DFT results

We ran r2SCAN+rVV10 on the L12 VPd₃ (111) surface (t_film = 11.1 Å) and found that its surface energy is 1.95 J/m2.
When Zn₂AlCr₃S₈ [R3̄m, rhombohedral] (absolute temperature 600 K) is calculated with r2SCAN meta-GGA, the lattice thermal conductivity within one 100 nm grain (a) is 4.8 W/(m K), the lattice thermal conductivity within one 100 nm grain (b) is 4.8 W/(m K) and the lattice thermal conductivity within one 100 nm grain (c) is 4.3 W/(m K).
We ran r2SCAN meta-GGA on Sr₂PdPtSn₄ [Amm2, orthorhombic] and found that its volume is 25.3 Å³/atom.
When RbNF₆ [R3̄, rhombohedral] is calculated with r2SCAN meta-GGA, the energy above hull is 256 meV/atom, the cohesive energy is 2.14 eV/atom and the density is 3.28 g/cm³.
When Zr₂CoNi₃Si₄ [P4̄m2, tetragonal] is calculated with r2SCAN meta-GGA, the largest spin moment within a sphere is 1.05 μB.
We ran r2SCAN with spin–orbit coupling on germanium(II) telluride [Pnma, orthorhombic] (remark: The undoped crystal's own electrons and holes change the coefficient by 10 μV/K or more up to 10¹⁹ per cm³ at 600 K and up to 10²⁰ at 900 K, and the second set's often at heavier doping and lower temperature too. Those values, of which some even have their sign reversed, hang on the gap, and on giving electrons and holes the same relaxation time. r2SCAN usually makes a gap too narrow. HSE06 gives these bands a gap of 0.48 eV) and found that its undoped Seebeck coefficient (a, 300 K) is -570 μV/K, its undoped Seebeck coefficient (a, 600 K) is -387 μV/K, its undoped Seebeck coefficient (a, 900 K) is -320 μV/K, its undoped Seebeck coefficient (b, 300 K) is 419 μV/K, its undoped Seebeck coefficient (b, 600 K) is 304 μV/K and its undoped Seebeck coefficient (b, 900 K) is 260 μV/K.
We ran r2SCAN, for the best-conducting or the mean polarisation on La₄Tl₃ [I4/mmm, tetragonal] (remark: above a zero of ε1 at 0.57 eV that is too damped to count) and found that its energy of the lowest plasmon for the best-conducting or the mean polarisation is 10.45 eV.
We ran r2SCAN meta-GGA on Mg₂IrPd [P4/mmm, tetragonal] and found that its energy of formation is -0.55 eV/atom.
We ran Meep, on r2SCAN+rVV10 with the gap of HSE06 on NaLi7Mg4Cd4Bi8 [I-4m2] and found that its wire-grid extinction ratio at 365 nm is 56.4 dB and its wire-grid transmittance at 365 nm is 57 %.
We ran r2SCAN+rVV10 on CuZn(110)/Si₂N₂O(110) (sinoite type) (remark: this method failed its lab check) and found that its work of separation is 1.68 J/m², its work of adhesion (at most twice the metal's surface energy) is 1.68 J/m² and its contact angle is 88 degrees.
We ran r2SCAN with spin–orbit coupling on V₆CrCo [Pm3̄, cubic] and found that its magnetic anisotropy energy is 0.013 meV per magnetic atom.
When PbCo₂(HPO₄)(PO₄)(OH)·H₂O [P2₁/m, monoclinic] is calculated with r2SCAN+U, the density is 4.78 g/cm³.
When Y₂SeS₂ [Immm, orthorhombic] (absolute temperature 600 K) is calculated with r2SCAN+rVV10, the cubic forces at classical thermal displacements percent of harmonic is 24, the four phonon percent of heat carrying phonons scattering is 24 and the tunnelling percent of conductivity is 4.
We ran r2SCAN with HSE06 band edges on interstitial H (Hᵢ) in dolomite calcium magnesium dicarbonate [R3̄, rhombohedral] (growth conditions most conducive to defect formation) (remark: further charges may be stable) and found that its formation energy with Fermi level in mid gap is 1.99 eV.
We ran r2SCAN meta-GGA on tungsten triboride [P3̄m1, trigonal] and found that its density is 10.28 g/cm³, its energy above competing phases is 19 meV/atom, its cohesive energy is 6.91 eV/atom and its states at Fermi level is 0.08 per eV per atom.
When SrIn₂I₈ [C2/m, monoclinic] is calculated with r2SCAN+rVV10, the electrons per atom (filled shells, In 5s) is 1.0, the band centre from the valence band top (filled shells, In 5s) is -5.74 eV, the electrons per atom (filled shells, In 5p) is 1.6, the electrons per atom (filled shells, I 5p) is 5.3 and the band centre from the valence band top (filled shells, I 5p) is -1.32 eV.
We ran r2SCAN+rVV10 on melt-quenched amorphous B₇₁N₂₉ (at.%, density 2.458 g/cm³) (remark: a learned potential made the glass; this method failed its lab check; its conductivities tend to be low) and found that its Allen-Feldman thermal conductivity at 300 K is 1.72 W/(m K) and its thermal diffusivity at 300 K is 0.732 mm²/s.
We ran r2SCAN+rVV10 on C16H12N2O [P-1] and found that its volume is 9.5 Å³/atom.
We ran DFT-LDA on a 2D slab of iron dichloride (bilayer, parallel stacking, Cl above subsurface Cl) and found that its work function is 5.70 eV.
When Ca₂In₁₇ [R3̄m, rhombohedral] is calculated with r2SCAN meta-GGA, the mean Bader basin volume (Ca) is 16.2 Å³ and the mean Bader basin volume (In) is 28.3 Å³.
When strontianite (strontium carbonate) is calculated with DFT (PBEsol), the volume is 12.7 Å³/atom. As measured, it has a volume of 12.84 Å³/atom (diffraction).
We ran r2SCAN meta-GGA on filled skutterudite ThOs₄As₁₂ and found that its rms displacement along one axis at 0 K (Th) is 0.038 Å, its rms displacement along one axis at 0 K (Os) is 0.025 Å and its rms displacement along one axis at 0 K (As) is 0.035 Å.
We ran r2SCAN meta-GGA on Mg₆CuGa₂ [P6̄2m, hexagonal] and found that its calculated band gap is 0.00 eV.
We ran r2SCAN+rVV10 on ordered Ga₂Te₁.₇₅Se₁.₂₅ [Pm, monoclinic] and found that its bulk modulus is 26 GPa.
We ran a symmetry test for piezoelectricity on LiCaCuSiS₄ [P2₁/c, monoclinic] and found that its largest coupling of a longitudinal thickness vibration is 0.0 %, its largest longitudinal piezoelectric strain coefficient is 0.0 pC/N, its size of the longitudinal piezoelectric coefficient d along c is 0.0 pC/N, its largest longitudinal piezoelectric stress coefficient is 0.00 C/m², its largest transverse coefficient e31,f of a clamped film is 0.00 C/m² and its largest longitudinal piezoelectric voltage coefficient is 0.0 mV m/N.
When holes in In2S [P31m] is calculated with HSE06 with spin–orbit coupling, the Seebeck coefficient at 600 K (doping 1e+18 per cm³) is 68 μV/K, the Seebeck coefficient at 600 K (doping 1e+19 per cm³) is 69 μV/K, the Seebeck coefficient at 600 K (doping 1e+20 per cm³) is 78 μV/K and the Seebeck coefficient at 600 K (doping 1e+21 per cm³) is 53 μV/K.
When hole transport in Mg₄V₂O₉ [P3̄c1, trigonal] is calculated with HSE06 with spin–orbit coupling, the Seebeck coefficient at 600 K (doping 1e+18 per cm³) is 766 μV/K, the Seebeck coefficient at 600 K (doping 1e+19 per cm³) is 568 μV/K, the Seebeck coefficient at 600 K (doping 1e+20 per cm³) is 371 μV/K and the Seebeck coefficient at 600 K (doping 1e+21 per cm³) is 182 μV/K.
When AuAl5Te8 [P-42m] (at 300 K) is calculated with r2SCAN+rVV10, the median speed (heat carriers along the worst direction) is 1.0 km/s and the median lifetime (heat carriers along the worst direction) is 25 ps.
When delta′-NbN [P63/mmc] is calculated with r2SCAN meta-GGA, the elastic constant (C11) is 618 GPa, the elastic constant (C12) is 223 GPa, the elastic constant (C13) is 164 GPa, the elastic constant (C33) is 668 GPa and the elastic constant (C44) is 210 GPa.
When Sr₄As₂HBr [R3̄m, rhombohedral] is calculated with DFT (PBEsol), the mean electron mass is 0.73 m_e.
We ran r2SCAN meta-GGA on Ba3MgRu2O9 [P-3m1] and found that its mean Bader basin volume (Ba) is 20.7 Å³, its mean Bader basin volume (Mg) is 4.7 Å³, its mean Bader basin volume (Ru) is 9.7 Å³ and its mean Bader basin volume (O) is 12.2 Å³.
When CuAgAu₂ [P4/mmm, tetragonal] is calculated with PBEsol with spin–orbit coupling, the resistivity at 300 K (a) is 3.2 μΩ cm and the resistivity at 300 K (c) is 3.6 μΩ cm.